With r²SCAN, we obtain for FeMoV6 in P4/mmm, #123 a volume of 13.2 Å³/atom.
Calculations on Ga2Au2Ba5 in Cmce, #64 with r²SCAN yield a volume of 36.9 Å³/atom.
Calculations on Ti2Ni2InBi in I-42d with r²SCAN yield a volume of 17.8 Å³/atom.
Calculations on MoTl4F7 in C2/m, #12 with r2SCAN+U yield a volume of 20.6 Å³/atom.
With r²SCAN, we obtain for InAlBP3 in Cm (+1.2% uniaxial strain along [010]) a volume of 18.8 Å³/atom.
With HSEsol, we obtain for Sn2TiO4 in P42/mbc, #135 a volume of 14.9 Å³/atom.
Calculations on InZn2AgS4 in I-42m, #121 with r²SCAN yield a volume of 21.9 Å³/atom.
Calculations on Ba3Sn2As4 in C2/c with r2SCAN+rVV10 yield a volume of 33.4 Å³/atom. As measured, Ba3Sn2As4 (P21/c) has a volume of 32.65 Å³/atom (diffraction).